hexagonal ZnBN (space group P-6m2, hexagonal) / r2SCAN+rVV10 / photon-energy span of the optically clear window above the lowest-lying plasmon mode: 0.44 eV / bandwidth of hyperbolic dispersion: 0.27 eV / CIELAB chroma C*_ab: 28 / CIELAB L*: 48 / colour coordinate a*: -12 / b* color value (+ yellow, − blue): -25
monoclinic Cu3KO2 (space group C2/c, monoclinic) / HSE06 / calculated E_g: 2.77 eV
orthorhombic LiNO2 (space group Imm2, orthorhombic) / r2SCAN / ΔE_f: -0.94 eV per atom; vs lab value: LiNO2 (phase not stated): formation enthalpy -372.4 kJ/mol (298 K)
zinc blende BP (space group F-43m, cubic), at 3 GPa / PBE / hole effective mass (harmonic mean over directions): 0.282 m₀
cubic ZrC (space group Fm-3m, cubic), on the lattice of TiC / PBEsol / ρ(300 K): 5.0 micro-ohm cm; vs lab value: unstrained ZrC (cubic (A1), Fm-3m): resistivity 42 μΩ cm
orthorhombic Ta2O3F4 (space group Cmcm, orthorhombic) / r2SCAN+rVV10 / ΔE_f: -3.37 eV per atom
hexagonal SnHg2K2Sb (space group P-6m2, hexagonal) / r2SCAN / ΔE_f: -0.33 eV per atom
C54 TiSi2 (space group Fddd), +2% biaxial strain in the (001) plane / MACE-MPA-0 (machine-learned potential) / E(ε) − E(0): 9.256 meV atom⁻¹ / average in-plane stress (σ_xx + σ_yy)/2 (tensile > 0): 5.274 GPa
tetragonal Ga2ZnSe4 (space group I-4, tetragonal), on the lattice of ZnGa2S4 / PBEsol / average electron effective mass: 0.16 m₀
orthorhombic Au2BaGeSe4 (space group I222, orthorhombic) / PBE / average electron effective mass: 0.52 m₀
hexagonal ZrIn2Si3O9 (space group P6_3/m, hexagonal) / a calculation of effective masses (r2SCAN on HSE06's structure, without spin-orbit coupling) / effective hole mass m_h* along the direction of smallest mass: 1.24 m₀ / m_h* along the heaviest direction: 1.24 m₀ / splitting between the top two valence bands at the VBM: 0.40 eV / minimum CB to CB+1 separation ΔE_min around the CBM: 0.29 eV / smallest separation ΔE_min to the next band for near-edge hole states: 0.20 eV / energy separation between the CBM and the opposite-spin conduction band edge: 0.00 eV
Mn5As2Se2 (space group P-4m2) / r2SCAN / calculated density: 4.78 g/cm3 / cohesive energy of the solid: 3.62 eV per atom
tetragonal Hf2Ge (space group I4/mcm, tetragonal), +2.4% biaxial strain in the (001) plane / PBE / E(ε) − E(0): 19.45 meV atom⁻¹ / average in-plane stress (σ_xx + σ_yy)/2 (tensile > 0): 6.374 GPa
zinc blende ZnTe, +1.6% biaxial strain in the (001) plane / r2SCAN / cell volume per atom: 29.0 Å³/atom; vs lab value: unstrained ZnTe (F-43m): volume 28.08 Å³/atom (diffraction)
trigonal Sn4Ge8SeS3Te8 (space group P3m1, trigonal) / PET-MAD-S 1.6 (machine-learned potential) / cell volume per atom: 27.6 Å³/atom
NaCuV2O6 (space group R3) / r2SCAN / ΔE_f: -2.13 eV per atom
LiInO2 (space group I41/amd), +2% biaxial strain in the (001) plane / PBE+D3 (remark: doubtful) / hole effective mass (harmonic mean over directions): 1.397 m₀
monoclinic Mo2VS4 (space group C2/m, monoclinic) / PBE / magnetic moment per atom: 0.00 μ_B/atom
tetragonal In3Y2N5 (space group I4/mmm, tetragonal) / rSCAN / hole effective mass (harmonic mean over directions): 0.649 m₀
tetragonal Ag2Y (space group I4/mmm, tetragonal) / PBE / cell volume per atom: 21.7 Å³/atom
cubic Ni4MgSr (space group F-43m, cubic) / r2SCAN / calculated density: 6.46 g/cm3 / cohesive energy of the solid: 3.67 eV per atom / N(E_F): 0.70 per eV per atom
monoclinic Si2AsPH2 (space group Pm, monoclinic) / r2SCAN / calculated density: 2.30 g/cm3 / cohesive energy of the solid: 3.45 eV per atom
triclinic Mo3CuS4 (space group P-1, triclinic) / r2SCAN+rVV10 / cell volume per atom: 16.8 Å³/atom
orthorhombic Sm3SbO7 (space group Amm2, orthorhombic) / r2SCANh / ΔE_f: -3.19 eV per atom